Co3S4 in C2/m / r2SCAN meta-GGA / shortest Co–S distance 2.23 angstrom
Fm-3m KCl(110) on Imma Zn2SnO4(100) [spinel (110)], fit 2 / r²SCAN+rVV10 / work of separation W_sep 1.08 J/m^2 / minimum interfacial distance 2.30 angstrom / interface dipole potential -1.46 eV
Sc2Te in C2/m / HSE06 hybrid DFT / calculated energy gap 0.00 eV
NaVMo2O8 in C2/m / r²SCAN+U / electron mass parallel to the b-axis 2.9 m0 / electron effective mass me* along the a direction 5.2 m0 / effective mass of electrons along the ab-plane normal 47 m0
ordered Ba0.5Ca0.5MgAg2 in R-3m / r2SCAN meta-GGA / worst-axis ρ0λ 36.3 ×10⁻¹⁶ Ω m²
S in P42/mnm / rVV10 / average volume per atom 23.3 Å3/atom; vs lab value: S (Fddd): volume 25.78 Å³/atom (diffraction)
SrCaMgSbAs in Cmc21, interstitial H, in the growth that favours it most / r²SCAN+rVV10 with HSE06 band edges / defect formation energy at the valence band maximum (q = +1) 1.03 eV / defect formation energy at the valence band maximum (q = -1) 2.13 eV
SrCuGaF6 in C2 / r2SCAN meta-GGA / NLO coefficient d_powder 2.37 pm/V / largest nonlinear optical coefficient d with fundamental and second harmonic polarised in the same direction 5.25 pm/V / Miller coefficient 1.003 pm/V